Computed values

Compound & Symmetry & Case & observed & Functional & Atomic volume [Å^3/atom] \\
\hline
TaN & P-62m & - & volume 11.34 Å³/atom (diffraction) & r²SCAN & 11.4 \\
L11 PtCu & - & - & - & r²SCAN & 13.6 \\
VWO5 & Pmn21 & FM state & - & GGA-PBE & 13.2 \\
Y2GaBr & P-3m1 & - & - & r²SCAN & 27.6 \\